{"compound": "BaMn2O3 (barium manganese oxide)", "space_group": "Immm, orthorhombic", "method": "r2SCAN+U", "average volume per atom [A^3/atom]": 14.2, "lab value": "volume 14.23 Å³/atom (diffraction)"}
{"compound": "La3Ni2Pd2Zn4 intermetallic", "space_group": "Immm, orthorhombic", "method": "r2SCAN meta-GGA", "average volume per atom [A^3/atom]": 19.4}
{"compound": "c-boron nitride", "system": "at 16 GPa", "method": "r2SCAN meta-GGA", "average volume per atom [A^3/atom]": 5.7, "lab value": "BN (F-43m) at ambient pressure: volume 5.91 Å³/atom (diffraction)"}
{"compound": "B20 cobalt monosilicide", "method": "DFT (PBEsol)", "average volume per atom [A^3/atom]": 10.6}
{"compound": "RbInClF3", "space_group": "Cmcm, orthorhombic", "method": "r2SCAN meta-GGA", "average volume per atom [A^3/atom]": 21.6}
{"compound": "Bi2ZrMoO8 (bismuth zirconium molybdenum oxide)", "space_group": "C2, monoclinic", "method": "HSE06 hybrid DFT", "average volume per atom [A^3/atom]": 13.4}
{"compound": "scheelite-type NaO4I", "space_group": "I41/a", "method": "DFT (PBEsol)", "average volume per atom [A^3/atom]": 14.0, "lab value": "volume 14.18 Å³/atom (diffraction)"}
{"compound": "AgInTe2", "space_group": "Pmc21", "method": "r2SCAN+rVV10", "average volume per atom [A^3/atom]": 33.4, "lab value": "AgInTe2 (I-42d): volume 33.02 Å³/atom (diffraction)"}
{"compound": "La4Pt3 intermetallic", "space_group": "I-43d, cubic", "method": "DFT (PBEsol)", "average volume per atom [A^3/atom]": 26.1}
{"compound": "Hg2ZnTe3", "space_group": "P3m1", "method": "SevenNet-0 (machine-learned potential)", "average volume per atom [A^3/atom]": 34.3}
{"compound": "2H-germanium", "system": "started as lonsdaleite", "method": "DFT (PBEsol)", "average volume per atom [A^3/atom]": 22.8, "lab value": "Ge (Fd-3m): volume 22.63 Å³/atom (diffraction)"}
{"compound": "matlockite-type BaFBr", "method": "DFT (PBEsol)", "average volume per atom [A^3/atom]": 24.7, "lab value": "volume 25.20 Å³/atom (diffraction)"}
{"compound": "B2 CoAl", "space_group": "Pm-3m", "system": "+0.75% uniaxial strain along [110]", "method": "r2SCAN meta-GGA", "average volume per atom [A^3/atom]": 11.3}
{"compound": "Cs2AgCuBr5", "space_group": "P4/mmm", "method": "r2SCAN+rVV10", "average volume per atom [A^3/atom]": 33.1}
{"compound": "cubic gallium(III) antimonide", "system": "-2% biaxial strain in the (001) plane", "method": "DFT (PBE)", "average volume per atom [A^3/atom]": 29.6}
{"compound": "NaCoMn2O6 (sodium cobalt manganese oxide)", "space_group": "Cm, monoclinic", "method": "DFT (PBE)", "average volume per atom [A^3/atom]": 11.0}
{"compound": "Lu2Se3", "space_group": "C2/m", "method": "optB86b-vdW", "average volume per atom [A^3/atom]": 26.4}
{"compound": "Ti2NbO2N3", "space_group": "C2/m, monoclinic", "method": "r2SCAN meta-GGA", "average volume per atom [A^3/atom]": 11.9}
{"compound": "KYS2 (potassium yttrium sulfide)", "space_group": "R-3m, rhombohedral", "method": "PET-OMat-S (machine-learned potential)", "average volume per atom [A^3/atom]": 26.2, "lab value": "volume 25.54 Å³/atom (293 K, diffraction)"}
{"compound": "Ti2CuAl intermetallic", "space_group": "P3m1, trigonal", "method": "PET-MAD-S 1.6 (machine-learned potential)", "average volume per atom [A^3/atom]": 15.4}
{"compound": "AgBaAs (silver barium arsenide)", "space_group": "P-6m2, hexagonal", "method": "DFT-LDA", "average volume per atom [A^3/atom]": 26.1, "lab value": "AgBaAs (P63/mmc): volume 27.32 Å³/atom (diffraction)"}
{"compound": "ScPt2Ga intermetallic", "space_group": "Fm-3m, cubic", "method": "r2SCAN meta-GGA", "average volume per atom [A^3/atom]": 16.2}
{"compound": "PtCu3", "space_group": "Pm-3m", "system": "+1.2% uniaxial strain along [001]", "method": "DFT-LDA", "average volume per atom [A^3/atom]": 11.9}
{"compound": "Be2Ga2O5 (beryllium gallium oxide)", "space_group": "P2_1, monoclinic", "method": "r2SCAN meta-GGA", "average volume per atom [A^3/atom]": 10.0}